Simulation summary

NiSbO4 (space group I41md) by r2SCAN+U -> theoretical band gap 0.00 eV
CsErTa6Cl18 (space group P-31c) by HSE (remark: 4f levels left out) -> theoretical band gap 1.80 eV
Sb(N3)3 (space group P-1) by HSE -> theoretical band gap 3.28 eV
ordered Sn0.125Ge0.125Si0.75 (space group Pm, monoclinic) by HSE -> theoretical band gap 0.44 eV
Li6NIBr2 (space group C2/m, monoclinic) by HSE -> theoretical band gap 3.55 eV
InGa3Al2P6 (space group Cm, monoclinic) by HSE -> theoretical band gap 2.15 eV
C7H4FeN2O6 (space group Pna21) by HSE -> theoretical band gap 1.82 eV
anti-Ruddlesden-Popper Ca4P2O by GW (G0W0 from r2SCAN) -> theoretical band gap 2.63 eV
Y2AgSe (space group Cmcm, orthorhombic), (110) facet, 7.8-Å-thick slab by HSE -> theoretical band gap 0.00 eV
Fr3NaCd2F9 (space group P-3m1) by r²SCAN -> theoretical band gap 0.00 eV
ordered Ga0.25Al0.75N (space group P3m1, trigonal), at 15 gigapascals by LDA -> theoretical band gap 3.90 eV [lab value: Ga0.25Al0.75N (alloy, wurtzite, P63mc): band gap 5.25 eV (film, 300 K, deep-UV photoluminescence)]
In5Al3P4Sb4 (space group R3m, rhombohedral) by HSE -> theoretical band gap 0.23 eV
BiTeI (space group P3m1, trigonal) by r2SCAN+rVV10 -> theoretical band gap 1.47 eV [lab value: optical gap 0.45 eV (295 K, indirect edge, includes energy of participating phonon, absorption edge)]
C4H9B5La2O15 (space group Cc, monoclinic) by HSE -> theoretical band gap 6.57 eV
Y3Ni2Cu (space group P4/mmm, tetragonal) by HSE -> theoretical band gap 0.00 eV
CaCeN2 (space group R-3m, rhombohedral) by r²SCAN -> theoretical band gap 1.57 eV